Calculations on C26H34N4O10 (No. 2) with HSE06 yield a calculated direct gap E_g^dir of 4.08 eV and a calculated E_gap with SO coupling of 4.06 eV.

Calculations on PbMgNpO6 (P-31c) with HSE06 yield a calculated direct gap E_g^dir of 2.89 eV.

Calculations on Nb3TeICl6 (No. 156) with HSE06 yield a calculated direct gap E_g^dir of 1.57 eV, a calculated E_gap with SO coupling of 1.56 eV and a calculated smallest direct gap including spin–orbit coupling (SOC) of 1.56 eV.

When GaS (3-layer polytype, R-3m) is measured, the band gap is 2.55 eV (film, room-temperature photoluminescence). With HSE06, we obtain for gallium(II) sulfide (No. 166) a calculated direct gap E_g^dir of 2.59 eV and a calculated E_gap with SO coupling of 2.41 eV.

Calculations on YbPtO3 (No. 63) with HSE06 yield a calculated direct gap E_g^dir of 0.73 eV.

Calculations on Rb2Tl4O7 (No. 162) with HSE06 yield a calculated direct gap E_g^dir of 1.19 eV, a calculated E_gap with SO coupling of 1.11 eV and a calculated smallest direct gap including spin–orbit coupling (SOC) of 1.15 eV.

Measurements on AgTe (Pnma) find a band gap of 0.73 eV (orthorhombic). With HSE06, we obtain for empressite (AgTe) a calculated direct gap E_g^dir of 0.83 eV.

With HSE06, we obtain for Rb2TiOs3O12 (No. 5) a calculated direct gap E_g^dir of 0.87 eV.

Calculations on CsLiFe2Se4 (No. 28) with r²SCAN yield a calculated direct gap E_g^dir of 1.23 eV.

With HSE06, we obtain for C13H17NO (No. 4) a calculated direct gap E_g^dir of 4.95 eV and a calculated E_gap with SO coupling of 4.85 eV.

Calculations on C10H12CuN8S2 (No. 14) with HSE06 yield a calculated direct gap E_g^dir of 3.24 eV.

With HSE06, we obtain for CsMgInAs2 (No. 12) a calculated direct gap E_g^dir of 1.40 eV and a calculated E_gap with SO coupling of 1.31 eV.

With HSE06, we obtain for AgV2Br6 (No. 162) a calculated direct gap E_g^dir of 1.09 eV.

Calculations on CH3Cl (No. 36) with HSE06 yield a calculated direct gap E_g^dir of 7.24 eV and a calculated E_gap with SO coupling of 7.14 eV.

Calculations on Fe11Ga13O32 (P-1) with HSE06 yield a calculated direct gap E_g^dir of 1.08 eV.

With r²SCAN, we obtain for ZnAl2ZrN4 (No. 7) a calculated direct gap E_g^dir of 3.93 eV.